r2SCAN+rVV10 run on KBaNb2Se6 (space group P-6m2) finished: formation enthalpy = -1.32 eV/atom
DFT (PBE) run on Ta4ReRu3 (space group Im-3m) finished: density ρ = 15.66 g/cc, energy above the convex hull of competing phases = 17 meV/atom, atomization energy per atom = 7.90 eV/atom, density of states at the Fermi energy = 1.17 per eV per atom
r2SCANh run on KMnO2 (space group C2/m) finished: computed bandgap energy = 3.43 eV
GFN1-xTB (tight binding) run on Cu, under 3 GPa pressure finished: cell volume per atom = 13.4 Å^3/atom; vs observed: Cu (Fm-3m) at ambient pressure: volume 11.81 Å³/atom (diffraction)
DFT (PBEsol) run on TiAg2In (space group Fm-3m) finished: elastic modulus C44 = 78.01 GPa, Voigt-Reuss-Hill Poisson ratio ν_VRH = 0.395
r2SCAN meta-GGA run on BiMn2O6 (space group P-31m), neutral O vacancy finished: change in total supercell magnetisation on introducing a vacancy = 0.87 μB
r2SCAN meta-GGA run on Ga2O3 (space group Cc) finished: formation enthalpy = -1.95 eV/atom; vs observed: Ga2O3 (C2/m): formation enthalpy -1089 kJ/mol (298.15 K)
PBEsol on HSE06 bands with spin–orbit coupling run on OsAl2 (space group I4/mmm), +0.5% biaxial strain in the (110) plane finished: 300 K electron mobility averaged over x, y and z = 101.7 cm²/(V s), average in-plane electron mobility at 300 K (strain plane) = 105.4 cm²/(V s), electron mobility μ_e normal to the strain plane at 300 K = 94.34 cm²/(V s)
DFT (PBEsol) run on In2AlP2Sb (space group Imm2), -0.75% biaxial strain in the (100) plane finished: cell volume per atom = 26.2 Å^3/atom
r2SCAN, from the Fermi surface run on Th4Si3Te2 (space group R-3m) finished: average plasma frequency = 3.25 eV
r2SCAN meta-GGA run on MgAg6Sn (space group P-6m2) finished: density ρ = 9.05 g/cc, energy above the convex hull of competing phases = 30 meV/atom, atomization energy per atom = 2.81 eV/atom, density of states at the Fermi energy = 0.33 per eV per atom
r2SCAN meta-GGA run on NaInTe2 (space group I4/mcm) finished: total magnetic moment per atom = 0.00 Bohr magnetons per atom
r2SCAN meta-GGA run on V2MnB2 (space group P4/mbm) finished: total magnetic moment per atom = 0.00 Bohr magnetons per atom
DFT-LDA run on AgNO2 (space group Imm2), two-dimensional structure, 5-layer slab finished: cleaving energy = 0.75 J m-2
PET-OMat-S (machine-learned potential) run on ZnHgSe2 (space group P3m1) finished: lowest zone-center optical phonon frequency (negative if imaginary) = 33.06 cm^-1
r2SCAN meta-GGA run on ZnBe2N2 (space group P-3m1) finished: formation enthalpy = -0.73 eV/atom
PET-OMAD-S (machine-learned potential) run on Na2Te (space group Fm-3m), under 4.5 GPa pressure finished: cell volume per atom = 27.0 Å^3/atom; vs observed: Na2Te (Fm-3m) at ambient pressure: volume 32.42 Å³/atom (diffraction)
r2SCANh run on CaCdHf2O6 (space group Pmn21) finished: total magnetic moment per atom = 0.00 Bohr magnetons per atom
DFT (PBEsol) run on 3C-SiC (space group F-43m) finished: Voigt-Reuss-Hill Poisson ratio ν_VRH = 0.170, estimated Vickers hardness (empirical correlation) = 28.25 GPa, longitudinal sound velocity v_l (polycrystalline) = 12.10 km s⁻¹, transverse sound velocity v_t of the polycrystalline aggregate = 7.629 km s⁻¹, Θ_D (elastic) = 1147 K; vs observed: Poisson's ratio 0.19 (β), microindentation hardness 2500 kgf/mm², or 24.52 GPa (β, cubic), longitudinal speed of sound 11.2 km/s (cubic), Debye temperature 1200 K (3C, 300 K); SiC (phase not stated): transverse speed of sound 7.57 km/s (typical polycrystalline ceramic, density 3.16 g/cm3)
DFT (PBE) run on FeF2 (space group Fm-3m) finished: cell volume per atom = 11.2 Å^3/atom; vs observed: FeF2 (P42/mnm): volume 12.16 Å³/atom (diffraction)
GFN1-xTB (tight binding) run on GaAlAsP (space group P-4m2), 4/4 SL finished: cell volume per atom = 22.2 Å^3/atom
DFT (PBEsol) run on AlB2-type TiB2, under 4.5 GPa pressure (remark: doubtful) finished: phonon-limited basal-plane resistivity at 300 K = 5.665 micro-ohm cm, 300 K lattice-scattering resistivity along c = 7.085 micro-ohm cm; vs observed: TiB2 (P6/mmm) at ambient pressure: resistivity 9 μΩ cm (298 K), resistivity 6.5 μΩ cm (single crystal, along c, 293 K)
DFT (PBE) run on orthorhombic OsB2, (1 0 0) facet, 8.7 Å thick film finished: work function φ = 5.02 eV
HSE06 hybrid DFT run on Rb4CdP2 (space group R-3m) finished: computed E_g (direct) = 1.51 eV